O4PtSn (C2/m, #12), sheet, 1L / SevenNet-l3i5+D3(BJ) (machine-learned potential) / cleavage energy E_cl 0.40 J/m2
Au7Zn2 (P-3m1) / r2SCAN / partial DOS of Au 5d states at E_F per eV and Au atom 0.084 / partial DOS of Zn 3d states at E_F per eV and Zn atom 0.006
CoFe (Cmmm, #65) / r2SCAN / wavelength at the reflectance minimum 430 nm / reflectivity at the bottom of the spectral dip 50 %
BiGe2La6Te3 (C2/m, #12) / r²SCAN+rVV10 / main component V_zz of the EFG tensor at Ge 1.17 ×10²¹ V/m² / EFG asymmetry parameter η at the Ge site 0.17 / abs(C_Q) for Ge 5.57 MHz / Ge NQR frequency ν_NQR (highest line) 0.926 MHz / main component V_zz of the EFG tensor at Bi 5.84 ×10²¹ V/m² / EFG asymmetry parameter η at the Bi site 0.29
Y2PdAg (P4/mmm), neutral Pd vacancy, 32-atom cell, from the pure elements / PBEsol / E_form 2.21 eV
Ca3Pt4Y2 (P21/c, #14) / r2SCAN / formation energy from the elements -1.06 eV per atom
RhSn4 (I41/acd, #142) / r2SCAN / G-modulus 36.0 GPa / Young's modulus E 93.0 GPa / Poisson's ratio 0.29 / ρ 8.26 g/cc / bulk modulus (K) 73.7 GPa / universal anisotropy 0.12
AuPdTa (Imm2, #44) / r2SCAN (remark: metallic, and in good metals electrons carry most of the heat) / ratio of bulk to shear moduli (K/G) 2.61 / longitudinal sound velocity 4.49 km/s / v_t 2.26 km/s / Debye-averaged speed of sound 2.53 km/s / Θ_D 298 K / κ_min 0.78 W/m-K
KNaNbO5Sm (P4/nmm, #129) / r2SCAN / phonon free energy at 50 K 58 meV per atom / phonon free energy at 100 K 55 meV per atom / phonon free energy at 200 K 43 meV per atom / phonon free energy at 298 K 23 meV per atom / phonon free energy at 600 K -77 meV per atom / phonon free energy at 1000 K -266 meV per atom
chalcopyrite CuGaTe2 (I-42d), temperature: 300 / r²SCAN+rVV10 / r2SCAN Boltzmann-transport lattice thermal conductivity κ_l along the best-conducting direction at 300 K 13.16 W/m-K / lattice contribution to the thermal conductivity at 300 K (directional average, single isotope per element, r2SCAN + BTE) 13.41 W/m-K / four-phonon scattering fraction for heat-carrying modes at 300 K from the Boltzmann transport equation with r2SCAN 16.0 % / mean free path above which phonons carry half of the heat at 300 K (Boltzmann transport, r²SCAN) 199.2 nm / r2SCAN phonon thermal conductivity in the a direction at 300 K from Boltzmann transport theory 13.16 W/m-K / phonon thermal conductivity along b at 300 K from r²SCAN Boltzmann transport calculations 13.16 W/m-K [measured: thermal conductivity 8 W/(m K) (polycrystal, 295 K, laser flash with Dulong-Petit heat capacity)]
Ca2NiVO6 (P21/m) / r²SCAN+U / elastic stiffness constant C46 -0.5 GPa
CaF6Ni (R-3, #148), uniaxial strain ∥ [1-100]: +3% / PBEsol / softest optical mode frequency at q = 0 (negative if unstable) 101.7 cm^-1 / average high-frequency dielectric constant 2.907 / directionally averaged long-wavelength refractive index 1.705
Cl4Cs2I2Pd (I4/mmm, #139), Sr incorporated on the Cs sublattice, 1-in-8 replacement / HSE06 / calculated largest E_g near the Fermi energy 1.105 eV / calculated occupied-unoccupied gap 0.000 eV
Bi2La4Sb2TiZr3 (C2, #5) / PET-OMat-S (machine-learned potential) / softest optical mode frequency at q = 0 (negative if unstable) 56.17 cm^-1
GaAs (P42/mnm), +3.6% biaxial strain in the (001) plane / PBEsol / mean atomic volume 25.6 Å^3/atom [measured: unstrained GaAs (F-43m): volume 22.59 Å³/atom (diffraction)]
C10H6Br4Cl2CoN2 (P-4b2, #117) / HSE06 / calculated E_g^dir 4.03 eV
ferric chloride (P312, #149) / r²SCAN+U+rVV10 and HSE06 (remark: signs depend on the cell's orientation) / piezoelectric charge coefficient d14 0.0 pC/N / piezoelectric charge coefficient d22 0.0 pC/N
FeRu3V2 (P4/mmm, #123) / r2SCAN / slope of ln(magnetic moment) vs. ln(volume) 1.87 / bulk modulus (K) 245 GPa
LaPdRhSb2 (P4/nmm, #129) / r2SCAN / Pd 4d orbital occupancy per atom 9.3 / barycentre of the filled part of the Pd 4d band referenced to the Fermi energy -3.11 eV / Sb 5s orbital occupancy per atom 1.5 / barycentre of the filled part of the Sb 5s band referenced to the Fermi energy -10.04 eV / Sb 5p orbital occupancy per atom 3.3 / barycentre of the filled part of the Sb 5p band referenced to the Fermi energy -3.60 eV
AlAsGa2N2 (P3m1, #156) / HSE06 (remark: doubtful: it includes the strain energy of another functional's geometry) / formation energy from the elements -0.36 eV per atom
lithium vanadium disulfide (P63/mmc, #194), temperature: 300, mass of: Li, mass: 23.0 / Boltzmann equation in r²SCAN, with Li's mass set to 23 (remark: without scattering by spins) / orientation-averaged phonon thermal conductivity at 300 K from the Boltzmann transport equation using r²SCAN and a modified mass for one element 7.00 W/m-K / largest principal value of the r2SCAN BTE lattice thermal conductivity tensor at 300 K with the mass of one element artificially altered 8.98 W/m-K / lowest directional κ_L at 300 K (r2SCAN, phonon BTE, mass of one element altered) 3.04 W/m-K / lattice thermal conductivity anisotropy κ_max/κ_min at 300 K with one element's mass changed (BTE, r2SCAN) 2.96 / κ_lat (avg., isotopically pure, 300 K, r2SCAN-BTE, mass of one element modified) 7.18 W/m-K / lattice thermal conductivity along the a axis at 300 K from the Boltzmann transport equation in r2SCAN with the atomic mass of one element changed 8.98 W/m-K
AsC2InMn4 (P-6m2, #187) / r2SCAN / N(E_F) 0.16 per eV per atom
Au3Bi2Sn (I4/mmm, #139) / HSE12s / softest optical mode frequency at q = 0 (negative if unstable) 16.40 cm^-1
Be4MoTi (P63/mmc, #194) / r2SCAN (remark: the magnetic order is undecided) / total magnetic moment per atom 0.00 μ_B/atom
AlTe3Y (Ama2, #40) / r2SCAN / total magnetic moment per atom 0.00 μ_B/atom
SmFe2Ge2 (I4/mmm) / r2SCAN / width of the hyperbolic frequency range 0.00 eV / avg. Im ε_inter for λ from 800 to 2500 nm 26
CsN2V (Fd-3m, #227) / SG4 / calculated VBM–CBM gap 0.57 eV
2H delafossite cuprous aluminate, Ga incorporated on the Cu sublattice, 1-in-8 replacement / DD-PBE0 (remark: doubtful) / calculated largest E_g near the Fermi energy 0.949 eV / calculated occupied-unoccupied gap 0.949 eV
cubic PbS(100)/zinc-blende ZnTe(110) interface, lattice match 2 / r²SCAN+rVV10 / W_sep 0.408 J/m2 / minimum atom–atom distance between film and substrate 2.38 angstrom / interface dipole potential step ΔV -1.08 eV
C2F3N (R3m, #160) / G0W0 from r²SCAN / minimum vertical band gap from one-shot GW with spin-orbit coupling 13.28 eV / calculated E_g,dir − E_g (G0W0+SOC) 0.00 eV
Fr2GeS3 (C2/m, #12) / r²SCAN+rVV10 / shortest Ge–S bond length 2.16 angstrom / shortest Fr–S bond length 3.49 angstrom
CdBeO2 (I-42d) / r2SCAN / pressure dependence ∂ν_i/∂P of the highest-frequency vibration 7.8 cm-1/GPa / mode gamma of the highest-energy phonon 1.63 / minimum mode Grüneisen parameter for frequencies at or above 50 cm-1 0.17 / B 145 GPa